compound, symmetry, system, functional, result, measured
rhombohedral potassium trifluorostannate(II) (KSnF3), No. 148, "O_F center, 16.7% O doping", DFT-HSE06, calculated largest energy gap near the Fermi level 2.187 eV; calculated energy separation between the highest filled and lowest empty states 1.642 eV; M_tot per cell 1 μB, -
trigonal InGa4Al3N8, No. 156, "V_N⁰ center (site 8 of 8), 48 atoms per supercell", DFT-HSE06, calculated largest energy gap near the Fermi level 2.218 eV; calculated energy separation between the highest filled and lowest empty states 0.000 eV, -
trigonal InAlB4N6, No. 156, "Ga_Al center, 1 out of 4", HSEsol, calculated largest energy gap near the Fermi level 1.160 eV; calculated energy separation between the highest filled and lowest empty states 1.160 eV, -
triclinic Pb4Sn3Te7, No. 2, -, TPSSh, calculated largest energy gap near the Fermi level 0.533 eV; calculated energy separation between the highest filled and lowest empty states 0.533 eV, -
orthorhombic IrPTe, No. 61, "Sn_P center, 1 out of 8", DFT-PBEsol, calculated largest energy gap near the Fermi level 0.620 eV; calculated energy separation between the highest filled and lowest empty states 0.000 eV, -
monoclinic ordered PbSe0.25Te0.75, No. 6, "Sn_Pb center (site 3 of 4), 1 out of 16", r2SCAN0, calculated largest energy gap near the Fermi level 1.215 eV; calculated energy separation between the highest filled and lowest empty states 1.215 eV, -
orthorhombic La3InO6, No. 36, -, vdW-DF-cx, calculated largest energy gap near the Fermi level 2.948 eV; calculated energy separation between the highest filled and lowest empty states 2.948 eV, -
ScSb3S6, P21/m, -, HSE06+D3(BJ), calculated largest energy gap near the Fermi level 1.263 eV; calculated energy separation between the highest filled and lowest empty states 1.263 eV, -
MgGeP2, I-42d, "Cl substituting for P, 1 in 16", HSEsol, calculated largest energy gap near the Fermi level 1.082 eV; calculated energy separation between the highest filled and lowest empty states 1.082 eV, "undoped MgGeP2 (sphalerite, F-43m): band gap = 2.0 eV"
CuGaBr4, I-4, -, DFT-PBEsol, calculated largest energy gap near the Fermi level 1.758 eV; calculated energy separation between the highest filled and lowest empty states 1.758 eV, -
tetragonal KNaEuNbO5, No. 129, -, DFT-PBEsol, calculated largest energy gap near the Fermi level 2.292 eV; calculated energy separation between the highest filled and lowest empty states 0.050 eV, -
HBiSe2O6, -, "V_O⁰ center (site 4 of 6) in a sheet, 30 atoms per supercell", DFT-HSE06, calculated largest energy gap near the Fermi level 3.495 eV; calculated energy separation between the highest filled and lowest empty states 3.495 eV, -
InAl3Te4, P63mc, -, DD-PBE0, calculated largest energy gap near the Fermi level 1.472 eV; calculated energy separation between the highest filled and lowest empty states 1.472 eV, -
monoclinic tricalcium divanadate (Ca3V2O8), No. 12, "Co_V center, 1 out of 8", DD-r2SCANH, calculated largest energy gap near the Fermi level 3.289 eV; calculated energy separation between the highest filled and lowest empty states 3.289 eV; M_tot per cell 4 μB; largest atomic spin magnetic moment 2.642 μB, "undoped Ca3V2O8 (R3c): optical gap = 3.5 eV (fundamental absorption boundary, optical absorption)"
In6AlPSb6, P1, "Hg substituting for In (site 3 of 3), 1 in 12", DFT-HSE06, calculated largest energy gap near the Fermi level 0.504 eV; calculated energy separation between the highest filled and lowest empty states 0.000 eV, -
Bi4Si3O12, I-43d, "Sb substituting for Bi, 1 in 8", DFT-r2SCAN, calculated largest energy gap near the Fermi level 4.389 eV; calculated energy separation between the highest filled and lowest empty states 4.389 eV, "undoped Bi4Si3O12 (I-43d): optical gap = 4.35 eV (single crystal, transmission cut-off wavelength)"
monoclinic BaSiSe3, No. 12, -, mBEEF, calculated largest energy gap near the Fermi level 2.820 eV; calculated energy separation between the highest filled and lowest empty states 2.820 eV, -
trigonal In8Te4Se3S, No. 156, -, HLE16, calculated largest energy gap near the Fermi level 0.719 eV; calculated energy separation between the highest filled and lowest empty states 0.719 eV, -
monoclinic ordered Cd0.25Zn0.75O, No. 6, "V_Cd⁰ center (site 1 of 2), 32 atoms per supercell", DFT-HSE06, calculated largest energy gap near the Fermi level 1.216 eV; calculated energy separation between the highest filled and lowest empty states 0.324 eV; M_tot per cell 2 μB; largest atomic spin magnetic moment 0.615 μB, "Cd0.25Zn0.75O (alloy, P63mc): band gap = 2.46 eV (film, near-band-edge luminescence)"
monoclinic In2GaP2As, No. 6, -, DFT-HSE06, calculated largest energy gap near the Fermi level 1.137 eV; calculated energy separation between the highest filled and lowest empty states 1.137 eV, -
ilmenite-type zinc metasilicate, -, -, DFT-HSE06, calculated largest energy gap near the Fermi level 5.926 eV; calculated energy separation between the highest filled and lowest empty states 5.926 eV, -
orthorhombic Al3PAs2, No. 44, "Ge_Al center (next to 2 As and 2 P), 1 out of 15", DFT-PBEsol, calculated largest energy gap near the Fermi level 1.289 eV; calculated energy separation between the highest filled and lowest empty states 0.000 eV, -
cubic Sr2CoNbO6, No. 225, -, OFR2, calculated largest energy gap near the Fermi level 1.037 eV; calculated energy separation between the highest filled and lowest empty states 1.037 eV, -
orthorhombic K2ZnSi2O6, No. 20, "Br_O center (site 1 of 4), 1 out of 24", DFT-PBEsol, calculated largest energy gap near the Fermi level 3.624 eV; calculated energy separation between the highest filled and lowest empty states 0.000 eV, -